DFT results

Crystal	Symmetry	System	Method	Result	measured
orthorhombic ZnYCsTe₃	No. 63	(010) facet	r²SCAN	γ_surf 0.2 J/m^2	-
tetragonal In₃AuBa	No. 107	-	HSE06	density of electronic states g(E) within roughly 0.2 eV on either side of the Fermi level 0.353 states/eV per atom; Voigt–Reuss–Hill shear modulus 24.56 GPa; VRH-averaged elastic modulus E 63.24 GPa; elastic constant C11 86.13 GPa; elastic constant C12 18.13 GPa; elastic constant C13 40.11 GPa	-
RbPdTeO6	P312	-	r²SCAN	mean atoms-in-molecules (AIM) charge on Rb 0.92 e; mean atoms-in-molecules (AIM) charge on Pd 1.62 e; mean atoms-in-molecules (AIM) charge on Te 3.35 e; mean atoms-in-molecules (AIM) charge on O -0.98 e	-
orthorhombic Ba₅B₃O₉Cl	No. 20	-	r²SCAN	3p orbital population per Cl atom (occupied states) 5.8; occupied Cl 3p band center relative to the valence band maximum -2.66 eV	-
hexagonal InAg₂Y	No. 194	-	r²SCAN	CIELAB lightness L* 74; colour parameter a* -3; colour coordinate b* 1; CIELAB chroma C* 3	-
monoclinic C₅H₁₂ClNO	No. 14	-	r²SCAN+rVV10	electron effective mass m* 1.70 m0	-
orthorhombic Bi₂BaS₄	No. 63	-	PBEsol	50th-percentile optical transition energy 3.336 eV	-
monoclinic SnCo₅Li₄O₁₂	No. 12	-	r²SCAN+U shifted to the HSE06 gap	photon energy at which the direct absorption coefficient reaches 1 μm⁻¹ 2.81 eV; calculated blueshift of the absorption onset from the bandgap 0.00 eV; photon energy at which the direct absorption coefficient reaches 10 μm⁻¹ 3.00 eV; direct-transition absorption coefficient α(589 nm) 0.00 per μm; ideal PCE at 0.5 μm absorber thickness (direct transitions only) 7.0 %	-
Co2PdCu2	C2/m	spins up-up-down	PBEsol	average distance from each atom to its closest neighbor 2.467 Å	-
ZrMoC	P31m	-	PET-OMat-S (machine-learned potential)	volume per atom 14 A^3/atom	-
trigonal HfLiNaF₆	No. 149	-	OFR2	ΔHf -3.4 eV/atom	-
half-Heusler ErNiSb	F-43m	-	r²SCAN	Pugh's ratio B/G 1.56; speed of sound (longitudinal) 4.52 km/s; shear sound velocity 2.66 km/s; Debye-averaged speed of sound 2.95 km/s; Debye characteristic temperature 320 K; minimum lattice contribution to the thermal conductivity 0.73 W/m·K	mean speed of sound = 2.75 km/s (half-Heusler (MgAgAs type), ceramic, 300 K, pulse-echo ultrasound)
monoclinic RhIBr₂	No. 12	-	r²SCAN+rVV10	mean Rh Bader volume 15.1 Å^3; mean I Bader volume 37.0 Å^3; mean Br Bader volume 30.0 Å^3	-
MoO2Br2	Cc	electrons	HSE06 + SOC	Seebeck coefficient at 600 K and a carrier concentration of 1e+18 cm⁻³ -667 μV K⁻¹; Seebeck coefficient at 600 K and a carrier concentration of 1e+19 cm⁻³ -469 μV K⁻¹; Seebeck coefficient at 600 K and a carrier concentration of 1e+20 cm⁻³ -275 μV K⁻¹; Seebeck coefficient at 600 K and a carrier concentration of 1e+21 cm⁻³ -134 μV K⁻¹	-
tetragonal ZnEu₂Si₂O₇	No. 113	-	r²SCAN	volume per atom 14 A^3/atom	-
tetragonal Co₄TaSc₃	No. 123	-	r²SCAN	unit-cell edge length a 3.073 Å; c 12.58 Å; density 7.708 g cm⁻³; average distance from each atom to its closest neighbor 2.633 Å; shortest Ta–neighbor distance in the first coordination shell 2.570 Å; distance from Ta to its farthest first-shell neighbor 2.570 Å	-